Computed values

* TlSmS<sub>2</sub> (R-3m, no. 166): PBEsol, harmonic ω<sub>max</sub> (PBEsol phonons) 273 1/cm, largest imaginary phonon frequency from PBEsol (shown as negative, 0 if none) 0 1/cm, PBEsol frequency of the lowest zone-center optical mode (imaginary shown as negative) 45 1/cm, constant-volume heat capacity at 298 K (PBEsol, harmonic approximation) 95.2 J/(mol K), average Tl vibrational frequency (PBEsol) 43 1/cm, PBEsol rms displacement of Tl along one axis at 298 K 0.150 angstrom
* RbBiS<sub>2</sub> (R-3m, no. 166): PET-OMAD-S (machine-learned potential) lowest Γ-point phonon frequency excluding acoustic modes (imaginary reported as negative) 54.77 1/cm, α<sub>V</sub>/3 (300 K) 23.36 ppm/K, basal-plane linear expansion coefficient α<sub>⊥</sub> at room temperature 18.49 ppm/K, c-axis coefficient of thermal expansion (CTE) at room temperature 33.10 ppm/K, Grüneisen constant γ at room temperature 1.966, constant-pressure heat capacity (Cp) at room temperature 99.80 J/(mol K)
* rock-salt CsCl: PET-OMAD-S (machine-learned potential) α<sub>V</sub>/3 (300 K) 44.43 ppm/K, Grüneisen constant γ at room temperature 1.903, constant-pressure heat capacity (Cp) at room temperature 52.98 J/(mol K), S at 298.15 K 105.62 J/(mol K) [experiment: CsCl (Pm-3m): linear thermal expansion coefficient = 54 10⁻⁶/K (polycrystal, 273 K), Grüneisen parameter = 1.97 (expansion), heat capacity = 52.48 J/(mol K) (300 K), standard entropy = 24.18 cal/(mol K) (298 K)]
* CdCoTc<sub>2</sub>O<sub>6</sub> (R3, no. 146): a learned potential, harmonic, on a structure that the potential relaxed and DFT didn't upper edge divided by lower edge of the lowest-frequency gap in the phonon spectrum computed with a machine-learning force field (1 without a gap) 1.11, MLIP zero-point energy E<sub>ZPE</sub> 64.5 meV/atom, MLIP vibrational entropy S<sub>vib</sub> at 298 K 197 J/(mol K)
* Heusler ScAu<sub>2</sub>In: PET-OMAD-S (machine-learned potential) lowest Γ-point phonon frequency excluding acoustic modes (imaginary reported as negative) 72.64 1/cm, α<sub>V</sub>/3 (300 K) 16.52 ppm/K, Grüneisen constant γ at room temperature 2.528, constant-pressure heat capacity (Cp) at room temperature 100.68 J/(mol K), S at 298.15 K 186.80 J/(mol K)
* KNi<sub>2</sub>Se<sub>2</sub> (I4/mmm, no. 139): PBEsol with the coupling to phonons electronic specific heat coefficient γ 21.79 mJ/(mol K²) [experiment: Sommerfeld coefficient = 44 mJ/(mol K²) (with a mass enhanced only at low temperatures, from 2 to 10 K, by heat capacity, on a powder)]
* PtO (P4<sub>2</sub>/mmc, no. 131): PET-MAD, harmonic (on a structure that the potential relaxed and DFT didn't) upper edge divided by lower edge of the lowest-frequency gap in the phonon spectrum computed with a machine-learning force field (1 without a gap) 1.88, MLIP zero-point energy E<sub>ZPE</sub> 68.9 meV/atom, MLIP vibrational entropy S<sub>vib</sub> at 298 K 41.4 J/(mol K), harmonic vibrational heat capacity at T = 298 K using a machine-learning force field (MLFF) 37.0 J/(mol K)
* BePd<sub>2</sub> (I4/mmm, no. 139): PET-OMAD-S (machine-learned potential) S at 298.15 K 83.85 J/(mol K)
* Cu3Au-type Pt<sub>3</sub>Pb: PBEsol lowest Γ-point phonon frequency excluding acoustic modes (imaginary reported as negative) 85.50 1/cm, α<sub>V</sub>/3 (300 K) 12.29 ppm/K, Grüneisen constant γ at room temperature 3.134, constant-pressure heat capacity (Cp) at room temperature 102.04 J/(mol K), S at 298.15 K 185.80 J/(mol K)
* Zr<sub>3</sub>Si<sub>2</sub> (P4/mbm, no. 127): a learned potential, quasi-harmonic to first order, at constant pressure, on a structure that the potential relaxed and DFT didn't heat capacity at constant pressure at 300 K by a learned potential 113.0 J/(mol K)
* TiCuAl (I4mm): PET-OMAD-S (machine-learned potential) lowest Γ-point phonon frequency excluding acoustic modes (imaginary reported as negative) 179.5 1/cm, α<sub>V</sub>/3 (300 K) 12.90 ppm/K, Grüneisen constant γ at room temperature 1.714, constant-pressure heat capacity (Cp) at room temperature 69.60 J/(mol K), S at 298.15 K 83.94 J/(mol K)
* wurtzite BeO (P6<sub>3</sub>mc, no. 186): PBEsol, quasi-harmonic to first order, at constant pressure isobaric heat capacity C<sub>p</sub> at room temperature (PBEsol) 26.4 J/(mol K) [experiment: heat capacity = 25.76 J/(mol K) (300 K)]
* Hf<sub>3</sub>GeO<sub>8</sub> (Immm, no. 71): PBEsol α<sub>V</sub>/3 (300 K) 3.554 ppm/K, Grüneisen constant γ at room temperature 0.867, constant-pressure heat capacity (Cp) at room temperature 228.5 J/(mol K), S at 298.15 K 230.5 J/(mol K)
* ScInN<sub>2</sub> (P4/mmm, no. 123): PBEsol α<sub>V</sub>/3 (300 K) 9.715 ppm/K, Grüneisen constant γ at room temperature 2.004, constant-pressure heat capacity (Cp) at room temperature 82.68 J/(mol K), S at 298.15 K 82.56 J/(mol K)
* zinc-blende GaSb (F-43m): PET-OMAD-S (machine-learned potential) α<sub>V</sub>/3 (300 K) 6.649 ppm/K, Grüneisen constant γ at room temperature 0.689, constant-pressure heat capacity (Cp) at room temperature 47.88 J/(mol K), S at 298.15 K 78.66 J/(mol K) [experiment: linear thermal expansion coefficient = 6.9 10⁻⁶/K (zincblende, 300 K), Grüneisen parameter = 0.75 (high-temperature value, thermal expansion), heat capacity = 48.5 J/(mol K) (298.15 K), standard entropy = 76.1 J/(mol K) (298 K)]
* PbGeF<sub>8</sub> (C2/m, no. 12): r2SCAN+rVV10, harmonic, at constant volume constant-volume heat capacity at 298 K (r2SCAN, harmonic approximation) 203 J/(mol K)
* In<sub>2</sub>SbP (P-4m2, no. 115): PET-OMAD-S (machine-learned potential) α<sub>V</sub>/3 (300 K) 5.898 ppm/K, Grüneisen constant γ at room temperature 0.691, constant-pressure heat capacity (Cp) at room temperature 94.44 J/(mol K), S at 298.15 K 154.56 J/(mol K)
* TlGaCl<sub>4</sub> (I4<sub>1</sub>/a, no. 88): PBEsol, harmonic ratio of upper to lower edge frequency of the lowest phonon band gap (PBEsol, 1 if no gap) 1.19, ZPE (PBEsol) 25.6 meV/atom, S<sub>vib</sub> (298 K, PBEsol) 272.4 J/(mol K)
* D022 TiAl<sub>3</sub>, under 1.5 GPa: PBEsol S at 298.15 K 87.72 J/(mol K) [experiment: TiAl3 (γ, I4/mmm) at ambient pressure: standard entropy = 94.6 J/(mol K) (298 K)]
* LaSbBr6 (P3): r2SCAN, harmonic, at constant volume constant-volume heat capacity at 298 K (r2SCAN, harmonic approximation) 194.4 J/(mol K)
* Pa<sub>3</sub>ZrS<sub>4</sub> (Pm-3m, no. 221): PBEsol, quasi-harmonic to first order, at constant pressure isobaric heat capacity C<sub>p</sub> at room temperature (PBEsol) 188.8 J/(mol K)
* LiNO₃ (R-3c, #167): PBEsol α<sub>V</sub>/3 (300 K) 38.99 ppm/K, basal-plane linear expansion coefficient α<sub>⊥</sub> at room temperature 24.23 ppm/K, c-axis coefficient of thermal expansion (CTE) at room temperature 68.51 ppm/K, Grüneisen constant γ at room temperature 1.797, constant-pressure heat capacity (Cp) at room temperature 84.45 J/(mol K), S at 298.15 K 83.85 J/(mol K) [experiment: heat capacity = 83.3 J/(mol K) (298 K), standard entropy = 90 J/(mol K) (298 K)]
* WMo (P4/nmm, no. 129): PBEsol lowest Γ-point phonon frequency excluding acoustic modes (imaginary reported as negative) 137.4 1/cm, α<sub>V</sub>/3 (300 K) 4.702 ppm/K, basal-plane linear expansion coefficient α<sub>⊥</sub> at room temperature 4.895 ppm/K, c-axis coefficient of thermal expansion (CTE) at room temperature 4.315 ppm/K, Grüneisen constant γ at room temperature 1.685, constant-pressure heat capacity (Cp) at room temperature 47.90 J/(mol K)
* ZrTi3C4 (Pm-3m): PBEsol α<sub>V</sub>/3 (300 K) 6.018 ppm/K, Grüneisen constant γ at room temperature 1.645, constant-pressure heat capacity (Cp) at room temperature 143.60 J/(mol K), S at 298.15 K 109.04 J/(mol K)